With DFT-r2SCAN, we obtain for YF3 (space group P-3c1) a frequency of the most intense Raman mode of 420 cm⁻¹, a strongest Raman peak area as % of total spectral area of 24, a Raman efficiency of the strongest peak of 13 ×10⁻⁹ per cm per sr, a Raman efficiency (total) of 56 ×10⁻⁹ per cm per sr and a mean ε∞ of 2.65. When YF3 (Pnma) is measured, the electronic permittivity is 2.397 (along b, 295 K, polarized infrared reflectance).

Calculations on c-sodium thioantimonate with DFT-r2SCAN yield a frequency of the most intense Raman mode of 360 cm⁻¹, a strongest Raman peak area as % of total spectral area of 62, a Raman efficiency of the strongest peak of 2400 ×10⁻⁹ per cm per sr, a Raman efficiency (total) of 3900 ×10⁻⁹ per cm per sr and a mean ε∞ of 4.36.

Calculations on tetragonal BaCu2S2 with DFT-r2SCAN yield a frequency of the most intense Raman mode of 82 cm⁻¹, a strongest Raman peak area as % of total spectral area of 48, a Raman efficiency of the strongest peak of 8200 ×10⁻⁹ per cm per sr, a Raman efficiency (total) of 17000 ×10⁻⁹ per cm per sr and a mean ε∞ of 8.38.

With r2SCAN+rVV10 and r2SCAN, we obtain for ZrS2 (space group P63mc) a frequency of the most intense Raman mode of 322 cm⁻¹, a strongest Raman peak area as % of total spectral area of 67, a Raman efficiency of the strongest peak of 2700 ×10⁻⁹ per cm per sr, a Raman efficiency (total) of 4000 ×10⁻⁹ per cm per sr and a mean ε∞ of 7.86. Experiment gives ZrS2 (CdI2 type, P-3m1) an electronic permittivity of 9.23 (in the basal plane, 298 K, infrared reflectance).

With DFT-r2SCAN, we obtain for Er3GaS6 (space group #36) a frequency of the most intense Raman mode of 255 cm⁻¹, a strongest Raman peak area as % of total spectral area of 9, a Raman efficiency of the strongest peak of 170 ×10⁻⁹ per cm per sr, a Raman efficiency (total) of 1800 ×10⁻⁹ per cm per sr and a mean ε∞ of 6.02.

Calculations on Ba2MoO5 (space group P1) with DFT-r2SCAN yield a frequency of the most intense Raman mode of 152 cm⁻¹, a strongest Raman peak area as % of total spectral area of 13, a Raman efficiency of the strongest peak of 150 ×10⁻⁹ per cm per sr, a Raman efficiency (total) of 1200 ×10⁻⁹ per cm per sr and a mean ε∞ of 3.33.

With DFT-r2SCAN, we obtain for cubic zirconia a frequency of the most intense Raman mode of 574 cm⁻¹, a strongest Raman peak area as % of total spectral area of 100, a Raman efficiency of the strongest peak of 310 ×10⁻⁹ per cm per sr, a Raman efficiency (total) of 310 ×10⁻⁹ per cm per sr and a mean ε∞ of 5.32. In experiments on ZrO2 (Fm-3m), the electronic permittivity is 4.8 (cubic).

With DFT-r2SCAN, we obtain for powellite (calcium molybdate) a frequency of the most intense Raman mode of 892 cm⁻¹, a strongest Raman peak area as % of total spectral area of 37, a Raman efficiency of the strongest peak of 450 ×10⁻⁹ per cm per sr, a Raman efficiency (total) of 1200 ×10⁻⁹ per cm per sr and a mean ε∞ of 3.75.